Crystal	Symmetry	Case	observed	Method	Remark	Result
Ca(ClO2)2	Ccce	-	-	r²SCAN+rVV10	-	exfoliation energy 21.5 meV/Å²
orthorhombic BeBa₂P₂	No. 62	-	-	r²SCAN+rVV10	-	net magnetic moment 0.00 μB per atom
rhombohedral Na₂SiB₂O₆	No. 166	-	-	r²SCAN+rVV10	-	density 3.14 g/cm³; energy above competing phases 97 meV/atom; cohesive energy 5.90 eV/atom
orthorhombic AlNi₄B₄	No. 71	-	-	a learned potential, quasi-harmonic to first order, on a structure that the potential relaxed and DFT didn't	-	mean linear thermal expansion at 300 K by a learned potential 10.3 10⁻⁶/K; mean linear thermal expansion from 300 to 1000 K by a learned potential 12.0 10⁻⁶/K; mean Grüneisen parameter at 300 K by a learned potential 1.82; thermal pressure coefficient at 300 K by a learned potential 6.61 MPa/K; thermal expansion along a at 300 K by a learned potential 11.1 10⁻⁶/K; thermal expansion along b at 300 K by a learned potential 13.1 10⁻⁶/K
TlLuSe2	Fd-3m	-	-	r²SCAN+rVV10	-	density 8.15 g/cm³; energy above competing phases 63 meV/atom; cohesive energy 4.56 eV/atom
rhombohedral uranium monoarsenide	No. 166	-	UAs (Fm-3m): formation enthalpy = -234.3 kJ/mol, or -1.214 eV/atom (298.15 K, National Bureau of Standards selected thermochemical value)	DFT (PBE)	-	formation energy -0.73 eV per atom
tetragonal TiLaGe	No. 129	-	-	DFT (r2SCAN)	-	volume 23.9 Å³ per atom
1T-TiSSe	-	isolated sheet, 5 ML	-	rVV10	-	cleavage energy 0.45 J/m²
La2O2(SO4)	I-42m	-	-	DFT (PBE)	-	formation energy -2.64 eV per atom
monoclinic NbScS₄	No. 10	isolated sheet, 3 ML	-	PBE+D3(BJ)	-	cleavage energy 0.52 J/m²
CuI:Li ([Li] = 10^15 cm⁻³, growth temperature 280 °C, anion share 1)	-	-	-	HSE (33% exact exchange) defect energies with mass action	-	log10 of the holes per cm³ 20.71; log10 of the solubility per cm³ 20.58; supersaturation -0.613 eV
B1 lithium fluoride	-	-	band gap = 13.7 eV (rock salt, mostly low-temperature values)	GW (G0W0@PBE)	-	theoretical smallest direct gap 13.82 eV
rhombohedral manganese(II) carbodiimide	No. 166	-	-	DFT (r2SCAN)	-	density 3.46 g/cm³; energy above competing phases 6 meV/atom; cohesive energy 5.41 eV/atom
Ni2Si	I4/mmm	-	-	DFT (r2SCAN)	-	density of states within about 0.2 eV of the Fermi level 0.377 states/eV per atom; mean Fermi velocity 6.893 10⁵ m/s
delafossite YCuO2	R-3m	-	-	r²SCAN+rVV10	-	density 5.05 g/cm³; energy above competing phases 36 meV/atom; cohesive energy 6.16 eV/atom
WS₂:Ta ([Ta] = 10^20.6 cm⁻³, growth temperature 950 °C, anion share 0.8)	-	-	-	r²SCAN	-	log10 of the holes per cm³ 20.60; supersaturation -0.0864 eV
orthorhombic Fe₂PrSiC	No. 63	-	-	DFT (PBE)	4f levels left out	theoretical band gap 0.00 eV
hexagonal BeTaB	No. 187	-	-	PBEsol with the coupling to phonons	-	Sommerfeld coefficient γ 0.39 mJ/(mol K²)
hexagonal caesium nickel chloride	No. 194	-	-	r²SCAN+U+rVV10	-	density 3.82 g/cm³; energy above competing phases -59 meV/atom
tetragonal KIBr₄	No. 140	-	-	r²SCAN+rVV10	-	theoretical least direct gap 2.09 eV
orthorhombic HgCu₂S₃	No. 44	-	-	DFT (r2SCAN)	-	width of the clear window above the lowest plasmon 0.36 eV; width of the hyperbolic range of photon energy 0.00 eV; chroma C* 50; lightness L* 46; redness a* 49; yellowness b* -6
rhombohedral HgSrO₂	No. 166	-	-	DFT (r2SCAN)	-	density 6.58 g/cm³; energy above competing phases -161 meV/atom; cohesive energy 3.84 eV/atom
tetragonal Ir₈Mg	No. 139	-	-	DFT (PBEsol)	-	formation energy -0.02 eV per atom
wurtzite cadmium monosulfide	-	under 3 GPa pressure	CdS (P63mc) at ambient pressure: hole mass = 0.8 m_e (300 K)	DFT-LDA	-	hole mass (harmonic mean over directions) 0.305 m_e